Calculations on Ba2PCl (R-3m, #166) with r2SCAN+rVV10, averaged at 300 K yield a mean hole mass of 3.77 mₑ. With VASP (PBEsol with hybrid band edges), we obtain for a 4H-SiC crystal grown in hydrogen (10^−1 bar, 1450 °C, anion share 1) with Al incorporated at 10^20.5 cm⁻³ and then heat-treated at 1200 °C (remark: hydrogen from H2 or its compound with the anion, whichever gives it the lower chemical potential; in holes, at the solubility limit) a log10 of the doping limit per cm³ of 16.74. Calculations on CaI3(SCN) (P-1, #2) with derived from perturbation theory for the dielectric response (r2SCAN) yield a birefringence within the layers of 0.975. Calculations on Li2Fe3O5 (P1) with PBE+U yield a volume of 9.7 Å³/atom. With r2SCAN+rVV10, we obtain for CdZn4Cl10 (R-3m) a density of 3.72 g/cm³, an energy above competing phases of 26 meV/atom and a cohesive energy of 2.81 eV/atom. With r2SCAN, we obtain for CoFe2ReN4 (I-42m, #121) a net moment of 1.25 μB/atom. With PBEsol, we obtain for LuZnIn2 (P4/mmm, #123) a calculated band gap of 0.00 eV. With DD-RSH-CAM with spin-orbit coupling, we obtain for antifluorite Mg2Ge (Fm-3m, #225) a calculated band gap of 0.42 eV. Experiment gives it a band gap of 0.54 eV (polycrystal). Calculations on LiGaGe (F-43m) with r2SCAN+rVV10 yield a net moment of 0.00 μB/atom. With r2SCAN+U, we obtain for Ga2AlCrO6 (Cmc21, #36) a volume of 9.9 Å³/atom. Calculations on AcFeO3 (R-3c, #167) with r2SCAN+U yield a density of 8.66 g/cm³ and an energy above competing phases of -118 meV/atom. With derived from G0W0 from HSE06, we obtain for Sr2BN2(N3) (C2/m) (start: HSE06) a widening of HSE06's gap by G0W0 of 1.17 eV. With PBE, we obtain for GaPO4 (C2221, #20) a density of 3.03 g/cm³, an energy above competing phases of 6 meV/atom and a cohesive energy of 5.20 eV/atom. In experiments on GaPO4 (C2221), the density is 3.26 g/cm³ (orthorhombic (pseudotetragonal), metastable modification, X-ray density). Calculations on HgPdF4 (I4/mcm, #140) with HSE06 under pressure (with r2SCAN's cells and pressures) yield a least direct HSE06 gap's slope with the logarithm of the volume of -4.22 eV. Calculations on 3R-AgInO2 (+1% biaxial strain in the (0001) plane, other dimensions held) with SCAN (remark: doubtful) yield a hole mass (harmonic mean over directions) of 1.214 m_e. With r2SCAN, we obtain for Zr7Zn2Te2 (Imm2) (no spin) an energy of formation of -0.48 eV/atom.